According to r²SCAN+rVV10, the (0 0 1) facet of Lu2PoO2 (#139) has a surface IP of 5.5 eV.
At the r2SCAN level, NaLuO2 (R-3m) shows a crystallographic density Dx of 7.28 g/cm^3, an energy relative to the most stable decomposition products of -141 meV per atom and a cohesive energy Ec of 5.81 eV per atom.
According to LDA, Au2CuIn (#156) (in the Au2AgIn lattice) has an average Fermi velocity of 9.730 10⁵ m/s.
At the r²SCAN+rVV10 level, PdPt2I6 (#2) (non-spin-polarized) shows a crystallographic density Dx of 7.20 g/cm^3 and a cohesive energy Ec of 2.99 eV per atom.
According to r²SCAN+rVV10, RbY2AsS2 (#164) has a total magnetic moment per atom of 0.0 Bohr magnetons per atom.
At the anisotropic Eliashberg theory in PBEsol level, Li2TlIn (#225) shows an anisotropic Eliashberg Tc of 2.1 K.
At the PBEsol level, CaCd3O4 (#221) shows a G_VRH of 58.48 GPa, a Young's modulus E in the Hill approximation of 153.5 GPa, a highest Gamma-point phonon wavenumber of the calculated cell of 390.1 cm^-1, an enthalpy of mixing ΔH_mix from the Fm-3m end members CdO and CaO of -14.49 meV per atom, a Hill-averaged Poisson ratio of 0.313 and a longitudinal wave velocity of the polycrystalline aggregate of 5.550 km s⁻¹.
According to PBE, RaThCl6 (#43) has a mean atomic volume of 49 Å3/atom.
In the lab, Ag (Fm-3m) shows a plasma energy of 9.17 eV (Drude fit to measured dielectric function), a Poisson's ratio of 0.367 (293 K, isotropic aggregate), a longitudinal speed of sound of 3.65 km/s (polycrystal, 295 K), a transverse speed of sound of 1.59 km/s (293 K, isotropic solid) and a Debye temperature of 215 K (fcc, 298 K). At the PBE level, metallic silver (#225) shows a direction-averaged Drude plasma frequency of 8.993 eV, an orientation-averaged ρλ product of 8.654 10⁻¹⁶ Ω m², a Hill-averaged Poisson ratio of 0.361, a longitudinal wave velocity of the polycrystalline aggregate of 3.574 km s⁻¹, a S-wave velocity of the polycrystalline material of 1.665 km s⁻¹ and a ΘD (elastic) of 213.7 K.
According to r²SCAN+rVV10, RaGe2Br6 (#65) has a mean atomic volume of 35 Å3/atom.
According to HSE06, with the vacuum from r²SCAN, the (1 0 0) facet of calcium yttrium aluminate (#107) (against: InP) has a surface IP (HSE06) of 5.72 eV and a depth of the HSE06 conduction band minimum below the vacuum level of 0.57 eV.
In the lab, MgLa (Pm-3m) shows a volume of 31.29 Å³/atom (diffraction). At the r2SCAN level, B2 MgLa (Pm-3m) shows a mean atomic volume of 31 Å3/atom.
According to r²SCAN+rVV10, BaNbS3 (#194) has a smallest principal value of ħω_p of 1.31 eV, a flat-surface solar absorptance of 69 %, a LSPR quality factor −ε′/ε″ (λ = 633 nm) of 0.00, a reflectance at 633 nm of 33 % and a visible light transmission (VLT) at 10 nm film thickness of 45 %.
At the r2SCAN level, Cs2UO2Br4 (C2/m) shows a crystallographic density Dx of 4.02 g/cm^3, an energy relative to the most stable decomposition products of 13 meV per atom and a cohesive energy Ec of 4.28 eV per atom.
When GaAs (F-43m) is measured, the band gap is 1.42 eV (cubic, direct). At the GW (G0W0 from LDA) level, zinc-blende gallium monoarsenide (#216) shows a calculated VBM–CBM gap of 1.0 eV.
According to r²SCAN, of the electrons alone, at long wavelengths, bismuth tellurium iodide (#156) has a birefringence of 0.767 and a refraction index of 3.236.